Calculated properties

| crystal | space group | functional | remark | result | experimental value |
|---|---|---|---|---|---|
| coloradoite (HgTe) | - | SCAN | - | isotropic shear modulus 14.5 GPa; isotropic Young's modulus 38.9 GPa; isotropic Poisson's ratio 0.344; elastic constant C11 52.1 GPa; elastic constant C12 36.2 GPa; elastic constant C13 36.2 GPa | shear modulus 14.7 GPa, Young's modulus 39.4 GPa (290 K, Hill average from single-crystal stiffnesses), Poisson's ratio 0.35 (290 K, Hill average from single-crystal stiffnesses), C11 54.8 GPa (zincblende, 290 K), C12 38.1 GPa (zincblende, 290 K) |
| rocksalt CeS | - | vdW-DF3-opt2 | - | isotropic shear modulus 54.5 GPa; isotropic Young's modulus 137 GPa; isotropic Poisson's ratio 0.257; elastic constant C11 259 GPa; elastic constant C12 11.6 GPa; elastic constant C13 11.6 GPa | - |
| buetschliite (K2CaC2O6) | - | vdW-DF3-opt2 | - | isotropic shear modulus 23.3 GPa; isotropic Young's modulus 61.0 GPa; isotropic Poisson's ratio 0.311; elastic constant C11 130 GPa; elastic constant C12 42.9 GPa; elastic constant C13 33.3 GPa | - |
| barium zinc fluoride BaZnF4 | Cmc21 | optB86b-vdW | - | isotropic shear modulus 25.1 GPa; isotropic Young's modulus 65.9 GPa; isotropic Poisson's ratio 0.314; elastic constant C11 132 GPa; elastic constant C12 44.7 GPa; elastic constant C13 63.5 GPa | - |
| calcium tungsten oxide CaWO4 | I41/a | B3LYP | - | isotropic shear modulus 35.2 GPa; isotropic Young's modulus 91.4 GPa; isotropic Poisson's ratio 0.297; elastic constant C11 136 GPa; elastic constant C12 51.2 GPa; elastic constant C13 46.1 GPa | shear modulus 37.41 GPa (tetragonal, 293 K, Hill average of single-crystal elastic constants), Young's modulus 96 GPa, Poisson's ratio 0.293 (tetragonal, 295 K, Hill average of measured adiabatic single-crystal elastic constants), C11 143.9 GPa (300 K, ultrasound velocities), C12 62.6 GPa (tetragonal, single crystal, 298 K), C13 39.2 GPa (tetragonal, single crystal, 298 K) |
| Ni2YB2C | I4/mmm | revTPSS | - | isotropic shear modulus 80.7 GPa; isotropic Young's modulus 213 GPa; isotropic Poisson's ratio 0.320; elastic constant C11 299 GPa; elastic constant C12 151 GPa; elastic constant C13 149 GPa | C11 284 GPa (300 K, time of flight), C12 145 GPa (300 K, time of flight), C13 125 GPa (single crystal, 300 K, resonant ultrasound spectroscopy) |
| brownmillerite-type Fe2Ca2O5 | - | BEEF-vdW | - | isotropic shear modulus 49.6 GPa; isotropic Young's modulus 130 GPa; isotropic Poisson's ratio 0.312; elastic constant C11 184 GPa; elastic constant C12 83.9 GPa; elastic constant C13 77.5 GPa | - |
| Na2Mg(CO3)2 | R-3 | DFT (PBEsol) | - | isotropic shear modulus 37.2 GPa; isotropic Young's modulus 94.6 GPa; isotropic Poisson's ratio 0.272; elastic constant C11 174 GPa; elastic constant C12 46.8 GPa; elastic constant C13 29.4 GPa | - |
| hcp Zn | - | BLYP | it relaxed far from the starting structure | isotropic shear modulus 20.6 GPa; isotropic Young's modulus 51.7 GPa; isotropic Poisson's ratio 0.252; elastic constant C11 135 GPa; elastic constant C12 39.3 GPa | shear modulus 37.3 GPa (hcp), Young's modulus 100 GPa (hcp), Poisson's ratio 0.24 (hcp, 298 K), C11 161 GPa (hcp), C12 36.4 GPa (single crystal, 300 K) |
| Cs-I | - | r2SCAN+D3 | - | isotropic shear modulus 0.708 GPa; isotropic Young's modulus 1.89 GPa; isotropic Poisson's ratio 0.336; elastic constant C11 2.3 GPa; elastic constant C12 1.7 GPa; elastic constant C13 1.7 GPa | shear modulus 0.647 GPa (A2 (bcc)), Young's modulus 1.7 GPa (bcc, 298 K), Poisson's ratio 0.3 (bcc), C11 2.47 GPa (bcc), C12 2.08 GPa (0 K) |
| rhombohedral FeBiO3 | R3c | DFT (LDA) | - | isotropic shear modulus 37.8 GPa; isotropic Young's modulus 103 GPa; isotropic Poisson's ratio 0.362; elastic constant C11 236 GPa; elastic constant C12 151 GPa; elastic constant C13 65.4 GPa | C11 215 GPa (by acoustic pump-probe spectroscopy, on a single crystal) |
| kosmochlor (CrNaSi2O6) | - | vdW-DF3-opt2 | - | isotropic shear modulus 72.5 GPa; isotropic Young's modulus 182 GPa; isotropic Poisson's ratio 0.253; elastic constant C11 224 GPa; elastic constant C12 89.7 GPa; elastic constant C13 58.5 GPa | - |